Computed values

| Crystal | Space group | Theory | Result | experiment |
|---|---|---|---|---|
| Ga2CuSr | Cmcm | r2SCAN | energy above hull 47 meV/atom; cohesive energy 3.25 eV/atom; states at Fermi level 0.38 per eV per atom; unenhanced Sommerfeld coefficient 3.56 mJ/(mol K²); density 5.78 g/cm³ | - |
| AuCu2Ge | Pnma | r2SCAN | energy above hull 104 meV/atom; cohesive energy 3.70 eV/atom; states at Fermi level 0.26 per eV per atom; unenhanced Sommerfeld coefficient 2.48 mJ/(mol K²); density 11.31 g/cm³; formation energy with spin-orbit coupling 0.061 eV/atom | - |
| Ce2UNpN6 | P21/c | r2SCAN | energy above hull 10 meV/atom; cohesive energy 6.25 eV/atom; states at Fermi level 0.26 per eV per atom; unenhanced Sommerfeld coefficient 6.2 mJ/(mol K²); density 9.49 g/cm³; formation energy with spin-orbit coupling -1.645 eV/atom | - |
| SnAg2Pd3 | Cmmm | r2SCAN | energy above hull 42 meV/atom; cohesive energy 3.84 eV/atom; states at Fermi level 0.25 per eV per atom; unenhanced Sommerfeld coefficient 3.54 mJ/(mol K²); density 10.96 g/cm³; formation energy with spin-orbit coupling -0.288 eV/atom | - |
| Ti4C3P | R-3m | r2SCAN | energy above hull 40 meV/atom; cohesive energy 6.64 eV/atom; states at Fermi level 0.22 per eV per atom; unenhanced Sommerfeld coefficient 4.08 mJ/(mol K²); density 4.72 g/cm³ | - |
| Pd3Mg9Ba | C2/m | r2SCAN | energy above hull 64 meV/atom; cohesive energy 2.62 eV/atom; states at Fermi level 0.51 per eV per atom; unenhanced Sommerfeld coefficient 15.6 mJ/(mol K²); density 4.03 g/cm³ | - |
| AlPt6Pd | P4/mmm | r2SCAN | energy above hull 7 meV/atom; cohesive energy 5.60 eV/atom; states at Fermi level 0.89 per eV per atom; unenhanced Sommerfeld coefficient 16.72 mJ/(mol K²); density 18.11 g/cm³; formation energy with spin-orbit coupling -0.363 eV/atom | - |
| InNiLa3 | C2/m | r2SCAN | energy above hull 41 meV/atom; cohesive energy 4.15 eV/atom; states at Fermi level 0.74 per eV per atom; unenhanced Sommerfeld coefficient 8.75 mJ/(mol K²); density 6.66 g/cm³ | - |
| Nb3AuGa | P213 | r2SCAN | energy above hull 88 meV/atom; cohesive energy 5.34 eV/atom; states at Fermi level 0.40 per eV per atom; unenhanced Sommerfeld coefficient 4.75 mJ/(mol K²); density 10.62 g/cm³; formation energy with spin-orbit coupling -0.257 eV/atom | - |
| BiAlGa | P21/m | r2SCAN | energy above hull 155 meV/atom; cohesive energy 2.77 eV/atom; states at Fermi level 0.35 per eV per atom; unenhanced Sommerfeld coefficient 2.49 mJ/(mol K²); density 7.24 g/cm³; formation energy with spin-orbit coupling 0.152 eV/atom | - |
| Ag3Cu2Sr | P6/mmm | r2SCAN | energy above hull 73 meV/atom; cohesive energy 3.12 eV/atom; states at Fermi level 0.40 per eV per atom; unenhanced Sommerfeld coefficient 5.64 mJ/(mol K²); density 7.72 g/cm³ | - |
| Co5CaGe3 | Cmcm | r2SCAN | energy above hull 69 meV/atom; cohesive energy 4.33 eV/atom; states at Fermi level 0.48 per eV per atom; unenhanced Sommerfeld coefficient 10.17 mJ/(mol K²); density 6.94 g/cm³ | - |
| SnMnCo2 | Fm-3m | r2SCAN | energy above hull 0.0 meV/atom; cohesive energy 4.12 eV/atom; states at Fermi level 0.38 per eV per atom; unenhanced Sommerfeld coefficient 3.64 mJ/(mol K²); density 9.19 g/cm³; formation energy with spin-orbit coupling -0.131 eV/atom | formation enthalpy -62.5 kJ/mol (at 298 K, by direct synthesis calorimetry) |
| Al2GaZn | P4/mmm | r2SCAN | energy above hull 76 meV/atom; cohesive energy 2.80 eV/atom; states at Fermi level 0.33 per eV per atom; unenhanced Sommerfeld coefficient 3.08 mJ/(mol K²); density 4.96 g/cm³ | - |
| InAu2LaSi | P4/nmm | r2SCAN | energy above hull 0.0 meV/atom; cohesive energy 4.31 eV/atom; states at Fermi level 0.35 per eV per atom; unenhanced Sommerfeld coefficient 4.10 mJ/(mol K²); density 10.37 g/cm³; formation energy with spin-orbit coupling -0.772 eV/atom | - |
| V2Mo | Fmmm | r2SCAN | energy above hull 34 meV/atom; cohesive energy 5.06 eV/atom; states at Fermi level 1.04 per eV per atom; unenhanced Sommerfeld coefficient 7.32 mJ/(mol K²); density 7.81 g/cm³ | - |